Computed values

1. Ni3GeO5 (space group P21): r²SCAN+U V/N 11.2 A^3/atom
2. LaZrPt2Ge2 (space group #164): DFT-r2SCAN V/N 20.2 A^3/atom
3. C6H6N2OS2 (space group #4): r²SCAN+rVV10 V/N 11.1 A^3/atom [measured: volume = 11.79 Å³/atom (203 K, diffraction)]
4. HgS (space group #160): Stillinger-Weber (force field) V/N 25.1 A^3/atom [measured: HgS (F-43m): volume = 25.05 Å³/atom (diffraction)]
5. KCeHgCl6 (space group #163): r²SCAN+rVV10 V/N 31.1 A^3/atom
6. Mo6Pt7 (space group #166): DFT-r2SCAN V/N 15.8 A^3/atom
7. Zr4V2Ge5 (space group #72): DFT-PBEsol V/N 16.8 A^3/atom
8. MgAl2S4 (space group #164): r²SCAN+rVV10 V/N 20.5 A^3/atom [measured: MgAl2S4 (Pnma): volume = 19.10 Å³/atom (diffraction)]
9. BiMnO3 (space group #15): DFT-r2SCAN V/N 12.2 A^3/atom
10. Ni5InTe (space group #123): DFT-PBEsol V/N 13.8 A^3/atom
11. Hg3ZnF4 (space group #14): r²SCAN+rVV10 V/N 16.2 A^3/atom
12. TaNb3Te8 (space group #187): r²SCAN+rVV10 V/N 27.5 A^3/atom
13. Ba4Sr2Ca5 (space group #55): DFT-r2SCAN V/N 54.1 A^3/atom
14. CaTiP2O6 (space group #164): r²SCAN+U V/N 14.6 A^3/atom
15. Cs2LiAgBr3Cl (space group #99): DFT-r2SCAN V/N 34.1 A^3/atom
16. Bi2YS4I (space group #12): PET-MAD-S 1.6 (machine-learned potential) (remark: doubtful: it relaxed to a cell whose proportions differ from the given one's by over 8%) V/N 27.7 A^3/atom